Computed values

Calculations on NaO4ScTi (Pnma) with r2SCAN meta-GGA yield a formation energy per atom of -3.23 eV/atom.
Calculations on Ge2Li2Sr (I4/mmm) with DFT (PBEsol) yield a formation energy per atom of -0.47 eV/atom.
With r2SCAN+D4, we obtain for AlBr4NbSe4 (P-1) a formation energy per atom of -0.89 eV/atom.
With r2SCAN+SOC, we obtain for Pd2AuAgSn (P3m1) (remark: doubtful: it includes the strain energy of another functional's geometry) a formation energy per atom of -0.19 eV/atom.
Calculations on CoH7K2 (Cmcm) (spin polarization neglected) with r2SCAN meta-GGA yield a formation energy per atom of -0.18 eV/atom.
Calculations on F12LaSb3 (R3m) with r2SCAN+D3 yield a formation energy per atom of -2.94 eV/atom.
Calculations on Br4Ca2Eu3F6 (I4mm) with r2SCAN+rVV10 yield a formation energy per atom of -3.50 eV/atom.
Calculations on Ba7BrClF12 (P-6) with r2SCAN meta-GGA yield a formation energy per atom of -4.00 eV/atom.
With r2SCAN meta-GGA, we obtain for AlBEuO4 (P-6) a formation energy per atom of -3.04 eV/atom.
Calculations on O5PbSiTi (C2/c) with r2SCAN meta-GGA yield a formation energy per atom of -2.71 eV/atom.
Calculations on Ag2O3Pb2 (P-1) with r2SCAN+rVV10 yield a formation energy per atom of -0.74 eV/atom.
Calculations on calcium cyanamide (CaCN2) (R-3m) with SevenNet-l3i5 (machine-learned potential) yield a formation energy per atom of -0.96 eV/atom. Experiment gives it a formation enthalpy of -83.8 kcal/mol (298 K).
Calculations on Sr2Au3Cd (Cm) with r2SCAN meta-GGA yield a formation energy per atom of -0.71 eV/atom.
Calculations on C2Cl2Cr2Ti (P-3m1) with r2SCAN+rVV10 yield a formation energy per atom of -0.90 eV/atom.
With DFT (PBEsol), we obtain for Al2Li2O5Zn (P21) a formation energy per atom of -2.48 eV/atom.
With DFT (PBE), we obtain for zinc fluoride (ZnF2) (I-42d) a formation energy per atom of -2.20 eV/atom. Measurements on ZnF2 (P42/mnm) find a formation enthalpy of -764 kJ/mol (298 K, thermochemical tables).
Calculations on Na2ZnSiTe4 (I-42m) with HSEsol yield a formation energy per atom of -0.60 eV/atom.
Calculations on indium(III) chloride (InCl3) (C2/m) with rev-vdW-DF2 yield a formation energy per atom of -1.26 eV/atom. Measurements on InCl3 (C2/m) find a formation enthalpy of -128.5 kcal/mol (298 K).
With vdW-DF-cx, we obtain for CaTe4Y2 (P2/m) a formation energy per atom of -1.56 eV/atom.
Calculations on CsPb4Rh4 (I4/m) with DFT (PBE) yield a formation energy per atom of 0.10 eV/atom.
With r2SCAN meta-GGA, we obtain for Hg2Th (P6/mmm) a formation energy per atom of -0.34 eV/atom.
Calculations on AuCu2In (P-3m1) with AM05 yield a formation energy per atom of 0.17 eV/atom.
Calculations on Br6Cs2LiLu (Fm-3m) with r2SCAN+rVV10 yield a formation energy per atom of -2.07 eV/atom.
Calculations on N3NaSi2 (Cmc21) with r2SCAN+rVV10 yield a formation energy per atom of -1.27 eV/atom.
With r2SCAN meta-GGA, we obtain for BaO8Tl4V2 (I422) a formation energy per atom of -1.94 eV/atom.
Calculations on NiCN2 (R-3m) with r2SCAN+rVV10 yield a formation energy per atom of 0.01 eV/atom.
With r2SCAN+rVV10, we obtain for Cs3W5S10F3 (P1) a formation energy per atom of -1.43 eV/atom.
With r2SCAN meta-GGA, we obtain for MnCoGa2 (I4/mmm) a formation energy per atom of -0.16 eV/atom.
With r2SCAN meta-GGA, we obtain for yttrium nickel borocarbide (YNi2B2C) (I4/mmm) a formation energy per atom of -0.56 eV/atom.
With HSEsol, we obtain for AsNaZn (P4/nmm) a formation energy per atom of -0.51 eV/atom.
With MACE-MPA-0 (machine-learned potential), we obtain for SrGa2 (P6/mmm) a formation energy per atom of -0.51 eV/atom.
With PET-MAD-S 1.6 (machine-learned potential), we obtain for Al3Ga3La2PdPt3 (P3m1) a formation energy per atom of -0.97 eV/atom.